First-principles data

CsF2 (I4/mmm); r²SCAN; isochoric heat capacity (50 K): 36.9 J/(mol K); isochoric heat capacity (100 K): 56.7 J/(mol K); isochoric heat capacity (200 K): 67.8 J/(mol K); isochoric heat capacity (298 K): 71.1 J/(mol K); isochoric heat capacity (600 K): 73.8 J/(mol K); isochoric heat capacity (1000 K): 74.4 J/(mol K)
Ti3Rh2CoAl3 (P-62m); PBEsol+DMFT; electronic heat capacity coefficient γ: 22.536 mJ/(mol K²)
orthorhombic SrRu$_2$S$_5$ (Cmc2$_1$, #36); PET-MAD, harmonic, on a structure that the potential relaxed and DFT didn't; ratio of the lowest phonon gap's upper edge to its lower (1 if there is no gap) by a learned potential: 1; zero-point energy by a learned potential: 45.9 meV per atom; vibrational entropy at 298 K by a learned potential: 197.6 J/(mol K)
half-Heusler NbCoSb (F$\bar{4}$3m, #216); r²SCAN; energy above hull: 159 meV/atom; cohesive energy: 4.76 eV/atom; states at Fermi level: 1.14 per eV per atom; unenhanced Sommerfeld coefficient: 8.07 mJ/(mol K²); density: 8.64 g/cm³; formation energy with spin-orbit coupling: -0.194 eV/atom [experimental value: density = 8.866 g/cm³ (half-Heusler, polycrystal, from lattice constant, hot pressed at 1100 C, X-ray density)]
Ir (R-3m); r²SCAN; energy above hull: 57 meV/atom; cohesive energy: 7.07 eV/atom; states at Fermi level: 1.01 per eV per atom; unenhanced Sommerfeld coefficient: 2.38 mJ/(mol K²); density: 22.41 g/cm³; formation energy with spin-orbit coupling: 0.056 eV/atom [experimental value: Ir (Fm-3m): Sommerfeld coefficient = 3.14 mJ/(mol K²) (from 1.2 to 20 K, from the heat capacity), density = 22.5 g/cm³ (given as specific gravity); Ir (fcc, Fm-3m): cohesive energy = 165 kcal/mol (latent heat of sublimation)]
orthorhombic Nb$_3$AsN (Cmcm, #63); r²SCAN; energy above hull: 90 meV/atom; cohesive energy: 6.25 eV/atom; states at Fermi level: 0.50 per eV per atom; unenhanced Sommerfeld coefficient: 5.85 mJ/(mol K²); density: 8.39 g/cm³
monoclinic Mn$_5$C$_2$ (C2/c, #15); r²SCAN; energy above hull: 78 meV/atom; cohesive energy: 4.48 eV/atom; states at Fermi level: 0.37 per eV per atom; unenhanced Sommerfeld coefficient: 6.09 mJ/(mol K²); density: 6.85 g/cm³ [experimental value: density = 7.36 g/cm³ (X-ray)]
LaNiPdSbAs (P4/nmm); r²SCAN; energy above hull: 50 meV/atom; cohesive energy: 4.51 eV/atom; states at Fermi level: 0.39 per eV per atom; unenhanced Sommerfeld coefficient: 4.60 mJ/(mol K²); density: 8.40 g/cm³; formation energy with spin-orbit coupling: -0.890 eV/atom
HfZrCo (Fddd); r²SCAN; energy above hull: 112 meV/atom; cohesive energy: 5.76 eV/atom; states at Fermi level: 0.98 per eV per atom; unenhanced Sommerfeld coefficient: 6.96 mJ/(mol K²); density: 10.04 g/cm³; formation energy with spin-orbit coupling: -0.168 eV/atom
VCu2 (P6/mmm); PBEsol+DMFT; electronic heat capacity coefficient γ: 4.038 mJ/(mol K²)
rhombohedral RbAuF$_6$ (R$\bar{3}$, #148); r²SCAN; isochoric heat capacity (50 K): 58.4 J/(mol K); isochoric heat capacity (100 K): 99.2 J/(mol K); isochoric heat capacity (200 K): 144.0 J/(mol K); isochoric heat capacity (298 K): 166.4 J/(mol K); isochoric heat capacity (600 K): 188.8 J/(mol K); isochoric heat capacity (1000 K): 196.0 J/(mol K)
CsCl-type MgRh (Pm-3m); r²SCAN; energy above hull: 0.0 meV/atom; cohesive energy: 4.04 eV/atom; states at Fermi level: 0.45 per eV per atom; unenhanced Sommerfeld coefficient: 2.12 mJ/(mol K²); density: 7.16 g/cm³
orthorhombic WCoPt (Imm2, #44); r²SCAN; energy above hull: 95 meV/atom; cohesive energy: 6.20 eV/atom; states at Fermi level: 0.54 per eV per atom; unenhanced Sommerfeld coefficient: 3.84 mJ/(mol K²); density: 17.53 g/cm³; formation energy with spin-orbit coupling: -0.067 eV/atom
C40 tantalum disilicide (TaSi2); r²SCAN; vibrational entropy (50 K): 3.0 J/(mol K); vibrational entropy (100 K): 15.3 J/(mol K); vibrational entropy (200 K): 45.3 J/(mol K); vibrational entropy (298 K): 69.6 J/(mol K); vibrational entropy (600 K): 117.9 J/(mol K); vibrational entropy (1000 K): 155.4 J/(mol K) [experimental value: standard entropy = 75.3 J/(mol K) (hexagonal, 298 K)]
orthorhombic VCoRhIr (Pmmm, #47); r²SCAN; energy above hull: 44 meV/atom; cohesive energy: 5.83 eV/atom; states at Fermi level: 0.66 per eV per atom; unenhanced Sommerfeld coefficient: 6.20 mJ/(mol K²); density: 13.07 g/cm³; formation energy with spin-orbit coupling: -0.342 eV/atom
hexagonal molybdenum monoarsenide (MoAs) (P$\bar{6}$m2, #187); PET-OMAD-S (machine-learned potential); entropy at 298.15 K: 55.58 J/(mol K)
InTe (P4/m); r²SCAN+rVV10; energy above hull: 128 meV/atom; cohesive energy: 2.89 eV/atom; states at Fermi level: 0.26 per eV per atom; unenhanced Sommerfeld coefficient: 1.24 mJ/(mol K²); density: 5.53 g/cm³; formation energy with spin-orbit coupling: -0.306 eV/atom [experimental value: InTe (I4/mcm): formation enthalpy = -17.2 kcal/mol, or -0.373 eV/atom (298 K); InTe (tetragonal, I4/mcm): density = 6.29 g/cm³]
monoclinic Sn$_2$TiSe$_4$Te$_2$ (C2/m, #12); PBEsol+DMFT; electronic heat capacity coefficient γ: 7.893 mJ/(mol K²)
tetragonal SrPdZnSi$_2$ (I$\bar{4}$m2, #119); r²SCAN; energy above hull: 0.0 meV/atom; cohesive energy: 3.92 eV/atom; states at Fermi level: 0.30 per eV per atom; unenhanced Sommerfeld coefficient: 3.55 mJ/(mol K²); density: 5.67 g/cm³
AgInS2 (P3m1); PET-OMAD-S (machine-learned potential); entropy at 298.15 K: 154.72 J/(mol K)
cubic ScMnRhPt (F$\bar{4}$3m, #216); r²SCAN; energy above hull: 14 meV/atom; cohesive energy: 5.51 eV/atom; states at Fermi level: 0.35 per eV per atom; unenhanced Sommerfeld coefficient: 3.32 mJ/(mol K²); density: 10.47 g/cm³; formation energy with spin-orbit coupling: -0.902 eV/atom
orthorhombic Sr$_2$ZnP$_2$ (Ibam, #72); r²SCAN+rVV10; vibrational entropy (50 K): 18.5 J/(mol K); vibrational entropy (100 K): 59.0 J/(mol K); vibrational entropy (200 K): 126.0 J/(mol K); vibrational entropy (298 K): 171.5 J/(mol K); vibrational entropy (600 K): 256.0 J/(mol K); vibrational entropy (1000 K): 319.5 J/(mol K)
L12 Ni$_3$Ge; PBEsol+DMFT; electronic heat capacity coefficient γ: 7.860 mJ/(mol K²)
SmAlO3 (Pnma); harmonic phonons in HSE06 (as a correction to r²SCAN's); vibrational entropy at 298 K by HSE06: 84.5 J/(mol K); harmonic heat capacity at 298 K by HSE06: 91.0 J/(mol K); ratio of the lowest phonon gap's upper edge to its lower (1 if there is no gap) by HSE06: 1.1; highest phonon at Γ without the LO shift by HSE06: 759 cm⁻¹; most imaginary phonon (negative, or 0 if there is none) by HSE06: 0 cm⁻¹; lowest optical phonon at Γ (negative if imaginary) by HSE06: 90 cm⁻¹
hexagonal ScAu$_2$Al (P6$_3$/mmc, #194); r²SCAN; energy above hull: 9 meV/atom; cohesive energy: 4.37 eV/atom; states at Fermi level: 0.50 per eV per atom; unenhanced Sommerfeld coefficient: 4.68 mJ/(mol K²); density: 10.57 g/cm³; formation energy with spin-orbit coupling: -0.792 eV/atom [experimental value: ScAu2Al (Fm-3m): Sommerfeld coefficient = 10 mJ/(mol K²) (roughly, below about 0.9 K, from the heat capacity, on a polycrystal)]
ScRhIrSi₂ (I4̄m2); r²SCAN; energy above hull: 0.0 meV/atom; cohesive energy: 6.26 eV/atom; states at Fermi level: 0.40 per eV per atom; unenhanced Sommerfeld coefficient: 4.70 mJ/(mol K²); density: 8.49 g/cm³; formation energy with spin-orbit coupling: -1.069 eV/atom
tetragonal CsFeSb (P4/nmm, #129), under 4 GPa; PBEsol+DMFT; electronic heat capacity coefficient γ: 14.418 mJ/(mol K²)
cubic NiAlGe (F$\bar{4}$3m, #216); r²SCAN; energy above hull: 30 meV/atom; cohesive energy: 4.46 eV/atom; states at Fermi level: 0.33 per eV per atom; unenhanced Sommerfeld coefficient: 2.34 mJ/(mol K²); density: 6.02 g/cm³
rhombohedral MnTi(SO$_4$)$_3$ (R3c, #161); r²SCAN+U; isochoric heat capacity (50 K): 51 J/(mol K); isochoric heat capacity (100 K): 121 J/(mol K); isochoric heat capacity (200 K): 212 J/(mol K); isochoric heat capacity (298 K): 272 J/(mol K); isochoric heat capacity (600 K): 360 J/(mol K); isochoric heat capacity (1000 K): 398 J/(mol K)
orthorhombic Ti$_2$FeCo$_2$ (Immm, #71), -1% axial strain in the [001] direction; PBEsol+DMFT; electronic heat capacity coefficient γ: 34.405 mJ/(mol K²)
tetragonal Nb$_{14}$AlSn (P4/mmm, #123); r²SCAN; energy above hull: 55 meV/atom; cohesive energy: 6.12 eV/atom; states at Fermi level: 0.97 per eV per atom; unenhanced Sommerfeld coefficient: 36.6 mJ/(mol K²); density: 8.28 g/cm³; formation energy with spin-orbit coupling: -0.068 eV/atom
Sr2Cu4Ge3Si (P-4m2); r²SCAN; energy above hull: 74 meV/atom; cohesive energy: 3.89 eV/atom; states at Fermi level: 0.38 per eV per atom; unenhanced Sommerfeld coefficient: 8.9 mJ/(mol K²); density: 6.20 g/cm³